First-principles data

Crystal & Space group & System & expt. & Method & Remark & Result \\
\hline
LaMn4P12 & Im-3 & - & - & r²SCAN & - & interband ε2 (3 eV) 20; interband ε2 (5 eV) 16 \\
Ca2NiSn3 & Cm & - & - & r²SCAN & - & states at the Fermi level per eV per atom of its element (Ca 3d) 0.47; states at the Fermi level per eV per atom of its element (Ni 3d) 0.55; states at the Fermi level per eV per atom of its element (Sn 5s) 0.077; states at the Fermi level per eV per atom of its element (Sn 5p) 0.49 \\
LiNd2RhO6 & P21/c & - & - & r²SCAN & - & volume 11.9 Å³ per atom \\
Cs2SnCl3Br & I4mm & (100) surface, 8.2 Å film & - & MACE-MPA-0 (machine-learned potential) & - & surface energy 0.16 J/m² \\
Nb2Si3C5 & R3m & - & - & rev-vdW-DF2 & - & density of states within about 0.2 eV of the Fermi level 0.430 states/eV per atom \\
monoclinic Zn2NiSbO6 & P21/m & - & - & r²SCAN+U & - & sizes of spin moments (with spin-orbit coupling, Ni) 1.16 μB \\
NiPuF6 & R-3 & - & - & r²SCAN+U & - & electron density of states mass 38 m_e; effective density of conduction states at 300 K 5.8e+21 per cm³; distance to the next conduction band of its spin 0.53 eV; distance to the conduction bottom of the other spin 0.91 eV; hole density of states mass 16 m_e; effective density of valence states at 300 K 1.5e+21 per cm³ \\
tetragonal LaNiPdSnSb & P4/nmm & - & - & r²SCAN & - & plasma frequency 4.36 eV; rms Fermi velocity 6.19 ×10⁵ m/s; resistivity times mean free path 16.7 ×10⁻¹⁶ Ω m²; lowest plasma frequency 3.80 eV; highest plasma frequency 4.62 eV; resistivity times mean free path along best axis 14.7 ×10⁻¹⁶ Ω m² \\
monoclinic VNiSi3 & P2/m & - & - & MACE-MPA-0 (machine-learned potential) & - & bulk modulus 112 GPa \\
cubic Tl3VSe4 & I-43m & - & - & r²SCAN & signs depend on the cell's orientation & second-harmonic coefficient (d14) 24.6 pm/V \\
Li2CoAgH6 & P-3m1 & - & - & r²SCAN & - & electron effective mass 0.58 electron masses \\
triclinic CsKFeBr4 & P-1 & - & - & r²SCAN+U+rVV10 & - & nearest neighbours (Fe–Br) 2.42 Å; nearest neighbours (K–Br) 3.28 Å; nearest neighbours (Cs–Br) 3.52 Å \\
cubic LuRh2(100)/WC-type molybdenum phosphide (10-10) & - & - & - & r²SCAN+rVV10 & - & work of separation 3.74 J/m²; shortest distance across 2.23 Å; contact potential -0.897 eV \\
Tb3Pd7P4 & C2/m & - & - & r²SCAN & - & mean Bader charge (Tb) 1.69 e; mean Bader charge (Pd) -0.33 e; mean Bader charge (P) -0.69 e \\
SrGa2Si2O8 & P21/c & (010) surface, ending in O (out of 3 O) over GaSiO2, 2 O (out of 3 O) and O, from the bulk band edges & - & HSE06 & - & surface electron affinity 3.11 eV \\
rhombohedral CaScTeSe & R3m & - & - & PBEsol & without LO-TO splitting & highest zone-center phonon 230 cm⁻¹ \\
orthorhombic Li5FeBr8 & Cmmm & - & - & r²SCAN + spin-orbit coupling & - & magnetic anisotropy constant 0.075 MJ/m³; magnetic anisotropy energy 0.15 meV per magnetic atom \\
tetragonal Sr2Pt7AlAs3 & I-4m2 & - & - & r²SCAN & - & electrons per atom (filled shells, As 4p) 3.8; band centre from the Fermi level (filled shells, As 4p) -4.29 eV \\
monoclinic SnPbGe3Si3 & Pm & +2% biaxial strain in (001), no Poisson relaxation & - & PBEsol & - & lowest optical phonon at the zone centre (negative if imaginary) 40.75 cm⁻¹ \\
In2TeS5 & P1 & - & - & GW (G0W0 from r²SCAN) & - & theoretical band gap 2.88 eV \\
nickelblödite (Na2Ni(SO4)2·4H2O) & - & (0 1 0)-oriented surface, outermost layer O, subsurface O, S (out of SO), OH, O (out of SO), H, OH and Na & - & r²SCAN+U & - & surface energy 0.57 J/m² \\
monoclinic monocalcium gallate & P21/c & Ga-site Si (Si_Ga), 4e (0.29, 0.61, 0.62), under optimal growth conditions for forming this defect & - & r²SCAN with HSE06 band edges & - & formation energy with Fermi level at valence band top (charge +1) -3.22 eV; formation energy with Fermi level at valence band top (charge 0) 1.61 eV; formation energy with Fermi level at valence band top (charge -1) 7.15 eV \\
trigonal Mg2Sc3Pd4 (0001) surface & P-3m1 & slab thickness = 8.7 Å & - & r²SCAN+SOC & - & density of states within about 0.2 eV of the Fermi level 0.649 states/eV per atom \\
LiTl2GaF6 & P-3m1 & - & - & PET-MAD-S 1.6 (machine-learned potential) & - & formation energy -2.61 eV per atom \\
rhombohedral HfNb(PO4)3 & R3c & - & - & r²SCAN & signs depend on the cell's orientation & ions' part of the Pockels coefficient (r33) 1.72 pm/V; ions' part of the Pockels coefficient (r22) -0.52 pm/V; ions' part of the Pockels coefficient (r13) -0.41 pm/V; ions' part of the Pockels coefficient (r51) 0.35 pm/V \\
tetragonal Mn2Rh5GeB2 & P4/mbm & - & - & r²SCAN & - & formation energy -0.58 eV per atom \\
hexagonal La3AgSiS7 (11-20) surface & P63 & outermost layer La, subsurface S, La and 2 S, from the bulk band edges & - & r²SCAN & - & surface ionization energy 4.44 eV \\
monoclinic silicon(IV) chloride & P21/c & - & - & r²SCAN+rVV10 & - & theoretical least direct gap 6.29 eV \\
C16H21N3 & Cc & - & - & r²SCAN+rVV10 shifted to the HSE06 gap & - & refractive index at 589 nm (at 8° from c) 1.68; refractive index at 589 nm (along b) 1.69; refractive index at 589 nm (nearly perpendicular to the bc plane) 1.78 \\
tetragonal BST50(100) [perovskite (110)] covered by cubic zirconium oxysulfide (110) & - & - & - & r²SCAN+rVV10 with HSE06 band edges & - & valence offset (film less substrate) 1.63 eV; conduction offset (film less substrate) 1.81 eV \\
triclinic C4H12Cu3N20 & P-1 & - & volume = 11.03 Å³/atom (298 K, diffraction) & r²SCAN+rVV10 & - & volume 10.3 Å³ per atom \\
rhombohedral chromium germanium carbide & R-3m & - & - & r²SCAN & - & nearest neighbours (Cr–C) 2.02 Å; nearest neighbours (Cr–Ge) 2.68 Å \\